orthorhombic intermetallic Nb5Sn (No. 65)
functional: DFT-PBEsol
remark: without LO-TO splitting
highest phonon wavenumber at q = 0 (without LO–TO splitting): 251 cm⁻¹

tetragonal strontium calcium oxide SrCaO2 (No. 141)
functional: rigid-ion Morse (force field)
remark: without LO-TO splitting
highest phonon wavenumber at q = 0 (without LO–TO splitting): 478 cm⁻¹

monoclinic indium selenide InSe2 (No. 12)
functional: r²SCAN+rVV10
remark: without LO-TO splitting
highest phonon wavenumber at q = 0 (without LO–TO splitting): 264 cm⁻¹

tetragonal intermetallic NiCuSn4 (No. 123)
functional: DFT-r2SCAN
remark: without LO-TO splitting
highest phonon wavenumber at q = 0 (without LO–TO splitting): 169 cm⁻¹

hexagonal cadmium tin sulfide CdSnS2 (No. 186)
functional: PET-MAD-S 1.6 (machine-learned potential)
remark: without LO-TO splitting
highest phonon wavenumber at q = 0 (without LO–TO splitting): 307 cm⁻¹

trigonal Al1 As2 In3 Sb2 (No. 156), under uniaxial strain of +2% in the [0001] direction
functional: DFT-PBEsol
remark: without LO-TO splitting
highest phonon wavenumber at q = 0 (without LO–TO splitting): 318 cm⁻¹

RbCuO (I4/mmm)
functional: DFT-r2SCAN
remark: without LO-TO splitting
highest phonon wavenumber at q = 0 (without LO–TO splitting): 606 cm⁻¹

monoclinic magnesium lead iodide MgPb2I6 (No. 12), [010] axis strained by +3%, remaining dimensions unchanged
functional: HSE06+D3(BJ)
remark: without LO-TO splitting
highest phonon wavenumber at q = 0 (without LO–TO splitting): 218 cm⁻¹

Yb2Sn (P63/mmc)
functional: DFT-r2SCAN
remark: without LO-TO splitting
highest phonon wavenumber at q = 0 (without LO–TO splitting): 138 cm⁻¹

triclinic C11H15CuCl2N2O2 (No. 1), at 2 GPa
functional: PET-MAD-S 1.6+D3(BJ) (machine-learned potential)
remark: without LO-TO splitting
highest phonon wavenumber at q = 0 (without LO–TO splitting): 3481 cm⁻¹

tetragonal As1 O4 Sm1 (No. 88)
functional: DFT-r2SCAN
remark: without LO-TO splitting
highest phonon wavenumber at q = 0 (without LO–TO splitting): 833 cm⁻¹
measured: As1 O4 Sm1 (I41/amd): highest zone-centre phonon = 879 cm⁻¹ (polarised Raman)

Ba2Pt4GeSb3 (P-4m2)
functional: MACE-MPA-0 (machine-learned potential)
remark: without LO-TO splitting
highest phonon wavenumber at q = 0 (without LO–TO splitting): 158 cm⁻¹

monoclinic SnF2
functional: DFT-r2SCAN
remark: without LO-TO splitting
highest phonon wavenumber at q = 0 (without LO–TO splitting): 475 cm⁻¹

Hf2TiN (P63/mmc)
functional: DFT-PBEsol
remark: without LO-TO splitting
highest phonon wavenumber at q = 0 (without LO–TO splitting): 506 cm⁻¹

rhombohedral B2 O6 Si1 Sr1 (No. 148)
functional: DFT-PBEsol
remark: without LO-TO splitting
highest phonon wavenumber at q = 0 (without LO–TO splitting): 1248 cm⁻¹

SrMgAuSi2 (I-4m2)
functional: PET-OMat-S (machine-learned potential)
remark: without LO-TO splitting
highest phonon wavenumber at q = 0 (without LO–TO splitting): 402 cm⁻¹

trigonal intermetallic ZnHg2Cu3 (No. 164)
functional: DFT-r2SCAN
remark: without LO-TO splitting
highest phonon wavenumber at q = 0 (without LO–TO splitting): 165 cm⁻¹

Ga3AlN4 (R3m), +1.6% uniaxial strain along [11-20], other dimensions held
functional: DFT-PBEsol
remark: without LO-TO splitting
highest phonon wavenumber at q = 0 (without LO–TO splitting): 752 cm⁻¹

trigonal strontium calcium lithium phosphide SrCaLi2P2 (No. 164)
functional: PET-OMAD-S (machine-learned potential)
remark: without LO-TO splitting
highest phonon wavenumber at q = 0 (without LO–TO splitting): 435 cm⁻¹

triclinic C18H16N14O2Zn (No. 2)
functional: r²SCAN+rVV10
remark: without LO-TO splitting
highest phonon wavenumber at q = 0 (without LO–TO splitting): 3357 cm⁻¹

cubic intermetallic ZrRuNiIn (No. 216)
functional: BEEF-vdW
remark: without LO-TO splitting
highest phonon wavenumber at q = 0 (without LO–TO splitting): 187 cm⁻¹

orthorhombic intermetallic MoPt2 (No. 71), ε_biax = +0.8% in the (100) plane
functional: DFT-r2SCAN
remark: without LO-TO splitting
highest phonon wavenumber at q = 0 (without LO–TO splitting): 173 cm⁻¹

tetragonal Cl1 F1 Rb1 (No. 139)
functional: DFT-r2SCAN
remark: without LO-TO splitting
highest phonon wavenumber at q = 0 (without LO–TO splitting): 425 cm⁻¹

cubic Si1 Te2 (No. 227)
functional: DFT-PBEsol
remark: without LO-TO splitting
highest phonon wavenumber at q = 0 (without LO–TO splitting): 287 cm⁻¹